DFT results

r²SCAN predicts that Hf₂Fe₅B₄ (space group Fmmm, #69) has a μ_0M_s of 0.28 T and a spin polarization at the Fermi level of -16 %.
r²SCAN gives Co₂Ni₆Ir (space group C2/m, #12) a μ_0M_s of 1.07 T and a spin polarization at the Fermi level of -67 %.
r²SCAN+U+rVV10 predicts that RbTl₃Mn₂Cl₉ (space group P3̄m1, #164) has a μ_0M_s of 0.24 T and a spin polarization at the Fermi level of 100 %.
r²SCAN predicts that HfNi₂Ir (space group P4/mmm, #123) has a μ_0M_s of 0.11 T and a spin polarization at the Fermi level of -58 %.
r²SCAN gives CaGdON (space group P4/mmm, #123) a μ_0M_s of 1.39 T.
r²SCAN predicts that TiV₂Pt₉ (space group P4/mmm, #123) has a μ_0M_s of 0.20 T and a spin polarization at the Fermi level of 51 %.
r²SCAN+U predicts that Gd₂Mo₂O₇ (space group I4₁/a, #88) has a μ_0M_s of 1.50 T. When Gd2Mo2O7 (cubic pyrochlore, Fd-3m) is measured, the saturation moment per atom is 1.436 μB (powder, 2.5 K, magnetisation).
r²SCAN+rVV10 predicts that Pu₂Br₈F (space group C2/m, #12) has a μ_0M_s of 0.21 T and a spin polarization at the Fermi level of 100 %.